First-principles data

* OSc₃Sn [Pm-3m]: GGA-PBEsol density of electronic states g(E) within roughly 0.2 eV on either side of the Fermi level 0.951 states/eV per atom, GH 38.37 GPa, Young's modulus E in the Hill approximation 103.1 GPa, C11 146.3 GPa, C12 91.26 GPa, C44 47.95 GPa
* L12 lanthanum tristannide [Pm-3m]: GGA-PBEsol calculated band gap Eg 0.00 eV; vs measured: band gap = 0 eV (a metal, no gap)
* B₂NP [P-4m2], at 2 GPa: DFT-LDA lowest Γ-point phonon frequency excluding acoustic modes (imaginary reported as negative) 407.2 cm⁻¹
* La₂O₄ [Immm]: HSE calculated direct band gap 4.51 eV, calculated energy gap including spin-orbit interaction 4.52 eV
* La₃Pt₂Si₄ [C2/m]: r²SCAN C11 161 GPa, C12 74.0 GPa, C13 66.5 GPa, C22 176 GPa, C23 78.0 GPa, C33 170 GPa
* AlAsBa₂Bi [P2₁/m]: r2SCAN+rVV10 5d-projected local density of states at the Fermi level per eV per barium atom 0.43, 3p-projected local density of states at the Fermi level per eV per aluminum atom 0.48, 6s-projected local density of states at the Fermi level per eV per bismuth atom 0.059, 6p-projected local density of states at the Fermi level per eV per bismuth atom 0.19, 4s-projected local density of states at the Fermi level per eV per arsenic atom 0.005, 4p-projected local density of states at the Fermi level per eV per arsenic atom 0.12
* Cs₇F₁₉Mg₆ [C2/m]: r²SCAN ΔE_hull 0.0 meV atom⁻¹, atomization energy per atom 4.46 eV atom⁻¹, mass per unit volume 4.37 g cm⁻³
* CaO₂₀P₇Y [C2/c]: r²SCAN ΔE_hull 3 meV atom⁻¹, atomization energy per atom 5.58 eV atom⁻¹, mass per unit volume 2.52 g cm⁻³
* TbPd2Si2 [I4/mmm], (101) surface, ending in Pd over Si: r²SCAN electron work function 4.88 eV
* zinc oxide (ZnO) [R3m]: r²SCAN spontaneous polarization 87.2 μC/cm2, switching energy barrier ΔE (upper limit) 179 meV atom⁻¹, upper limit on the depth of the polar energy well 54.5 meV atom⁻¹, intrinsic coercive field Ec (upper bound) 131 MV/cm, E_nonpolar − E_polar 54.5 meV atom⁻¹
* Ta2VPtN [P4/mmm]: r²SCAN unscreened Drude ħω_p 3.87 eV, smallest eigenvalue of the unscreened plasma frequency tensor 3.41 eV, lowest plasmon frequency 14.07 eV, αs (opaque sample) 44 %, visible light transmission (VLT) through a 10 nm film 19 %, spectral extent of optical hyperbolicity 0.00 eV
* AlCu₅Sc₆ [Cmmm]: r²SCAN formation enthalpy -0.30 eV atom⁻¹
* SnSe [P21/m]: r2SCAN+rVV10 and r2SCAN αe 0.535, electron polaron binding energy 11 meV, electron polaron mass 0.22 mₑ, Frohlich coupling strength for holes 0.357, hole polaron stabilization energy 7.4 meV, polaronic hole mass 0.14 mₑ
* tetragonal iron chromite: r2SCAN+U largest atomic magnetic moment 3.32 μ_B, volume magnetization μ0M 0.31 T, energy advantage of parallel spin alignment over the best alternative arrangement -38 meV per magnetic atom; vs measured: FeCr2O4 (Fd-3m): saturation moment per atom = 0.1143 μB (powder)
* Ag₂AuInSc₄ [R-3m]: GGA-PBEsol cell volume per atom 19.8 Å³/atom
* tetragonal ZrO₂(001) deposited on tetragonal TiAl(110): r2SCAN+rVV10 (remark: this method missed its lab check) high-frequency relative permittivity ε∞ of the film normal to the interface 4.72